Formula	Space group	System	Theory	Volume [Å³ per atom]	lab value
L11 PtCu	R-3m	+3% uniaxial strain along [0001]	SevenNet-0 (machine-learned potential)	14.2	-
trigonal CdHg<sub>2</sub>SeTe<sub>2</sub>	P3m1	-	Stillinger-Weber (force field)	31.7	-
ZnV2O6	C2/m	-	PBE	13.4	ZnV2O6 (C2): volume = 11.07 Å³/atom (diffraction)
rhombohedral potassium iron fluoride (K<sub>4</sub>Fe<sub>3</sub>F<sub>12</sub>)	R-3m	-	HSE06	14.5	volume = 14.18 Å³/atom (296 K, diffraction)
CaMgP2Se6	R-3	-	r²SCAN+rVV10	25.4	-
Ag2AuGe	F-43m	-	r²SCAN	17.6	-
monoclinic strontium yttrium silver sulfide (SrYAgS<sub>3</sub>)	C2/m	-	r²SCAN	23.3	-
Y4Fe3O12	P-1	-	r²SCAN+U	11.6	-
Li3Ag	Pm-3m	-	r²SCAN+D4	16.6	-
3C-SiC	F-43m	under uniaxial strain of -1.2% in the [110] direction	GFN1-xTB (tight binding)	11.2	unstrained SiC (F-43m): volume = 10.35 Å³/atom (diffraction)
sphalerite-type CdTe	-	under uniaxial strain of -1.5% in the [001] direction	r²SCAN	35.2	unstrained CdTe (F-43m): volume = 34.01 Å³/atom (diffraction)
antiperovskite MgCNi<sub>3</sub>	-	under an applied pressure of 3 GPa	PBE	11.0	-